Simulation summary

tetragonal GdRbTe₄ in P4/nbm by r²SCAN + spin-orbit coupling → orbital moments (spins along [110], Gd) 0.022 μB, orbital moments (spins along [1 −1 0], Gd) 0.023 μB
tetragonal AlRh₅Mg₂B₂ in P4/mbm, neutral Rh vacancy (V_Rh), site 8j at 0.07 0.21 0.5, Rh-rich by r2SCAN meta-GGA → defect formation energy 2.56 eV
chalcopyrite GaAgS₂ by full matrix elements in PBEsol, on HSE06's bands → electron mobility from full matrix elements 500 cm²/(V s)
orthorhombic ThAuRbTe₃ in Cmcm by r²SCAN+rVV10 → field gradient Vzz (Rb) -0.37 ×10²¹ V/m², quadrupole coupling size (Rb) 1.20 MHz, highest NQR line (Rb) 0.625 MHz, field gradient Vzz (Th) 8.82 ×10²¹ V/m², field gradient's asymmetry (Th) 0.36
orthorhombic PdTh(210) slab in Pnma by r2SCAN meta-GGA → adsorption energy of whole H2 in r2SCAN -0.13 eV
CsRb3Lu4O8 in R-3m by an estimate of Ce³⁺'s light (r²SCAN+U ΔSCF and a learned potential's force constants) → estimated Stokes shift of Ce³⁺ 0.30 eV, estimated width of each of Ce³⁺'s two emission bands at 300 K 240 meV
high-temperature hexagonal Al₂BaO₄, -1.2% uniaxial strain along [0001] by HSE06 hybrid DFT → mean electron mass 0.45 electron masses
tetragonal Cd₂TlCs₂Br₇ in I4/mmm by r²SCAN+rVV10 → mean electron mass 0.40 electron masses